monoclinic B18 Hg2 Mg10 O39 (space group Cm) was studied in a hybrid's calculation of manganese's light (HSE06 ΔSCF on r2SCAN+U's structure, scaled to measurement), where its luminescence energy of divalent manganese equals 2.31 eV.
Within r2SCAN with HSE06 band edges, a S-on-C antisite defect in tetragonal Al2 C1 S1 (space group P-4m2) (at the allowed chemical potentials that minimize its formation energy) (remark: further charges may be stable; Its formation energy is below zero at every Fermi level, so either the crystal takes up this defect in bulk, or a competing phase that would limit it isn't listed) is found to have a defect formation energy with EF halfway between the VBM and CBM of -1.63 eV.
Within r2SCAN, monoclinic Au1 La3 O6 (space group P2/m) is found to have a DOS effective mass md* of the conduction band of 1.7 m_e, a conduction band effective density of states Nc at room temperature of 5.6e+19 cm^-3, an energy of the next conduction band above the lowest one of 2.42 eV, an effective mass (holes) of 2.0 m_e, a mh* (DOS) of 4.0 m_e and a valence band effective density of states Nv at room temperature of 2e+20 cm^-3.
Within r2SCAN+rVV10, P4/mmm Ba2Nb5O9(001) on Fm-3m MgO(100) (remark: this method failed a lab check: work of separation) is found to have a work of separation of 2.00 J/m².
tetragonal Fe1 Ga2 Se4 (space group P-42m) was studied in r2SCAN shifted to the HSE06 gap, where its RI (long-wavelength limit) equals 2.58, its high-frequency dielectric constant ε∞ equals 6.65, its refractive index at a wavelength of 589 nm equals 2.92, its long-wavelength birefringence equals 0.069, its 589 nm birefringence equals 0.056 and its energy at which direct absorption first reaches 1 per micrometre equals 2.16 eV.
CsIn4Sb5 (space group Pm) was studied in r2SCAN+rVV10, where its modulus of rigidity equals 13 GPa and its elastic modulus (E) equals 34 GPa.
monoclinic Co2 Mg1 O8 P2 (space group P2_1/c) was studied in r2SCAN+U, where its B0 equals 87 GPa.
vaterite-type gadolinium borate (space group C2/c) was studied in HSE06, where its calculated energy gap equals 6.99 eV.
An O vacancy in triclinic In2 O16 Rb2 Te6 (space group P-1) (atomic position 2i: 0.27, 0.89, 0.15) was studied in r2SCAN with HSE06 band edges (remark: further charges may be stable), where its ZPL energy for hole capture by the 0 charge state equals 2.21 eV, its E_rel (h⁺ capture at q = 0) equals 0.90 eV, its average phonon energy for hole capture in charge state 0 equals 49 meV, its classical NMP hole-capture barrier (initial charge state 0) equals 0.48 eV, its luminescence band maximum for radiative capture of a hole by the defect with charge 0 equals 1.31 eV and its emission FWHM at room temperature for hole capture in charge state 0 equals 0.57 eV.
Within r2SCAN shifted to the HSE06 gap, monoclinic As2 O7 Sr1 Zn1 (space group P2_1/c) is found to have a RI (long-wavelength limit) of 1.73, a high-frequency dielectric constant ε∞ of 3.00, a refractive index at a wavelength of 589 nm of 1.75, a long-wavelength birefringence of 0.027, a 589 nm birefringence of 0.028 and an Abbe coefficient of 52.
Within r2SCAN+rVV10 with HSE06 band edges, Al on Mg's site in Mg2CdTe3 (space group Cc) (site 4a at 0 0.08 0) is found to have a number of unpaired electrons in the +1 charge state of 0.00, a number of unpaired electrons in the 0 charge state of 1 and a number of unpaired electrons in the -1 charge state of 0.00.
Within r2SCAN, Cs4Hg3Zn3Ge2Se12 (space group C2) (temperature: 100) is found to have a lattice thermal conductivity along [001] at 100 K obtained by solving the BTE with r2SCAN force constants of 0.41 W/m-K.